Simulation summary

TaMoN2 (space group P-6m2) was studied in r2SCAN, where its density of states within about 0.2 eV of the Fermi level equals 0.453 states/eV per atom, its mean Fermi velocity equals 4.744 10⁵ m/s, its shear modulus (Hill average) equals 193.9 GPa, its Young's modulus (Hill average) equals 492.4 GPa, its elastic constant C11 equals 625.9 GPa and its elastic constant C12 equals 178.6 GPa.

As measured, SnSb (Fm-3m) has a volume of 28.79 Å³/atom (diffraction). Within r²SCAN+rVV10, tin antimonide (SnSb) (space group P-3m1) is found to have a volume of 28.9 Å³ per atom.

Within PET-OMat-S (machine-learned potential), Zn4TeO3 (space group P-43m) is found to have a volume of 15.8 Å³ per atom.

Within PBE, Co4GeP (space group P-6m2) is found to have a volume of 10.9 Å³ per atom.